1. orthorhombic palladium diselenide in Pbca, No. 61: HSEsol lattice constant a 5.680 Å, lattice constant b 5.817 Å, lattice constant c 8.078 Å [experiment: a = 5.741, b = 5.866, c = 7.691 Å (powder, on the paper's own axes)]
2. Ca2YSc in P4mm: r2SCAN states at the Fermi level per eV per atom of its element (Ca 3d) 0.56, states at the Fermi level per eV per atom of its element (Y 4d) 0.83, states at the Fermi level per eV per atom of its element (Sc 3d) 0.89
3. SnPb2O4 in P1, No. 1, +3% biaxial strain in the (001) plane: rVV10 lowest optical phonon at the zone centre (negative if imaginary) 47.13 cm⁻¹
4. MoO2(TeO3) in P21/c, No. 14: r²SCAN+rVV10 electrons per atom (filled shells, O 2p) 4.8, band centre from the valence band top (filled shells, O 2p) -2.75 eV
5. silver pyrosulfate in P-1, No. 2: r2SCAN elastic constant (C24) -0.5 GPa, elastic constant (C25) 0.5 GPa, elastic constant (C26) -3.1 GPa, elastic constant (C34) 0.7 GPa, elastic constant (C35) 3.5 GPa, elastic constant (C36) -4.6 GPa
6. KHgCoCl5 in C2/c, No. 15: r²SCAN+U+rVV10 electrons per atom (filled shells, Cl 3p) 5.6, band centre from the valence band top (filled shells, Cl 3p) -1.88 eV
7. MnAl3 in P42/mnm, No. 136: r2SCAN states at the Fermi level 0.099 per eV per atom
8. ordered YSe0.5S0.5 in R-3m, No. 166: HSE06 computed band gap 0.0 eV
9. Mn4FeGe3 in P-31m, No. 162, (10-10) facet: r2SCAN surface energy 1.4 J/m2
10. amorphous Si71Ca19B10 oxynitride with 71% N: r²SCAN+rVV10 (remark: a learned potential made the glass) mean Born charge (B) 1.89 e, mean Born charge (Ca) 2.42 e, mean Born charge (N) -2.30 e, mean Born charge (O) -1.99 e, mean Born charge (Si) 3.12 e
11. Ag3AuSeS in I213, No. 199, Au antisite on the Ag site, site 12b at 0.86 0 0.25, in the growth that favours it most: r²SCAN with HSE06 band edges formation energy with Fermi level in mid gap 0.44 eV
12. CaPdIn in Pnma, No. 62: r2SCAN (remark: metallic, and in good metals electrons carry most of the heat) electronic thermal conductivity by Wiedemann Franz at 300 K 40 W/(m K), bulk over shear modulus 2.79, longitudinal sound speed 3.97 km/s, transverse sound speed 1.95 km/s, mean sound speed 2.19 km/s, Debye temperature 231 K, minimum lattice thermal conductivity 0.55 W/(m K)